Simulation summary

When InGa<sub>3</sub>Se<sub>4</sub> (space group R3m) is calculated with r²SCAN+rVV10 with independent particles and HSE06's gap, the electronic permittivity by independent particles is 7.33, the spread of the onset of absorption between polarisations is 1.23 eV, the limiting solar efficiency of a film 500 nm thick is 22.9 % and the absorption coefficient at 589 nm is 1.57 per μm.

We ran Tersoff (force field) on zinc-blende ZnO (-2% biaxial strain in the (111) plane) and found that its volume is 11.5 Å³ per atom. In the lab, unstrained ZnO (P63mc) shows a volume of 11.90 Å³/atom (293 K, diffraction).

We ran PBEsol on Lu<sub>2</sub>HgS<sub>4</sub> (space group Fd-3m) and found that its shear modulus (Hill average) is 23.23 GPa, its Young's modulus (Hill average) is 62.98 GPa, its elastic constant C11 is 92.39 GPa, its elastic constant C12 is 62.59 GPa and its elastic constant C44 is 31.29 GPa.

We ran HSE06@PBE on CaCN<sub>2</sub> (space group R-3m) (on the lattice of CdCN2) and found that its computed smallest direct gap is 5.792 eV.

When Rb<sub>2</sub>HgGeTe<sub>4</sub> (space group I-42m) is calculated with HSE06, the bulk modulus in HSE06 is 16 GPa, the shear modulus in HSE06 is 7 GPa and the Young's modulus in HSE06 is 19 GPa.

We ran r2SCAN on Mn<sub>2</sub>FeO<sub>4</sub> (space group Fd-3m) and found that its density is 5.09 g/cm³, its energy above competing phases is 3 meV/atom, its cohesive energy is 5.15 eV/atom and its states at Fermi level is 0.42 per eV per atom.

We ran rigid-ion Morse (force field) on 3R-CuAlO<sub>2</sub> (-0.75% uniaxial strain along [11-20]) and found that its volume is 9.8 Å³ per atom. As measured, unstrained CuAlO2 (R-3m) has a volume of 10.04 Å³/atom (diffraction).

When SrAg<sub>4</sub>Bi<sub>2</sub> (space group R-3m) is calculated with optB86b-vdW, the formation energy is -0.21 eV per atom.

We ran r2SCAN on Li<sub>3</sub>SrAlTe<sub>4</sub> (space group Pnma) and found that its volume is 30.3 Å³ per atom.

When Y<sub>2</sub>MgRuCl (space group P4/nmm) is calculated with r²SCAN+rVV10 (remark: the magnetic order is undecided), the largest atomic moment is 0.08 μB, the magnetisation is 0.02 T, the size of the spin polarisation at Fermi level is 8 % and the lead of parallel spins over the best other order is 3.1 meV per magnetic atom.

We ran r2SCAN on Sc<sub>3</sub>SbN (space group Pm-3m) and found that its density is 5.14 g/cm³, its energy above competing phases is 148 meV/atom, its cohesive energy is 5.15 eV/atom and its states at Fermi level is 0.79 per eV per atom.

We ran HSE06 on HfSiO4 (space group I41/amd) and found that its computed least direct gap is 7.66 eV.

We ran PBEsol+D3(BJ) on defect chalcopyrite ZnGa<sub>2</sub>S<sub>4</sub> (space group I-4) (on the lattice of CdGa2S4) and found that its computed smallest direct gap is 1.963 eV.

We ran HSE06 on Mg<sub>3</sub>AsN (space group Imma) and found that its computed least direct gap is 2.28 eV.

When Sr<sub>2</sub>ReTcO<sub>6</sub> (space group I4/m) is calculated with r2SCAN, the formation energy is -2.38 eV per atom.

We ran PBEsol barriers and modes in the five-frequency model on Mg impurity in Al at 220 °C and +0.6 GPa (remark: positive pressure is hydrostatic tension) and found that its log10 of the solute's D in cm²/s is -14.52.

When Pb3Cd3Se2STe3 (space group Cm) is calculated with PBEsol (remark: doubtful: it includes the strain energy of another functional's geometry), the energy of mixing from PbCdSeTe and PbCdSTe in the R3m structure is 0.863 meV/atom.

We ran r2SCAN on CuIn2Ge2P5 (space group C2) and found that its hole mass in the lightest direction is 0.14 mₑ, its hole mass in the heaviest direction is 1.76 mₑ, its density-of-states mass of the holes is 0.48 mₑ, its holes' distance to the next band at their edge is 0.22 eV, its holes' least distance to the next band, among the states near their edge is 0.14 eV and its distance from the holes' edge to the other spin's is 0.00 eV.

We ran r2SCAN on LiAlSnSe4 (space group I-4) and found that its formation energy is -0.89 eV per atom.

We ran PBEsol on Li3NiNCl (space group Pmm2) and found that its phonon-limited resistivity at 300 K along the best direction is 2.10 μΩ cm, its ratio of the highest to the lowest resistivity by direction is 149.11 and its resistivity at 300 K of a square wire 8 nm wide is 4.3 μΩ cm.

We ran LDA on a nanosheet of 3R graphite (C) (1 layer) and found that its cleavage energy is 0.17 J/m².

When Ba2LaRuO6 (space group P21) is calculated with r2SCAN, the density is 6.35 g/cm³ and the cohesive energy is 5.69 eV/atom.

When Zr (001) (space group Fm-3m) (4.5 Å film) is calculated with LDA (remark: doubtful: it includes the strain energy of another functional's geometry), the surface energy is 1.49 J/m². Experiment gives Zr (α (hcp), P63/mmc) a mean surface energy of 1.9 J/m².

When LuCu<sub>2</sub>ScO<sub>4</sub> (space group Pnnm) (no spin) is calculated with r2SCAN, the volume is 13.6 Å³ per atom.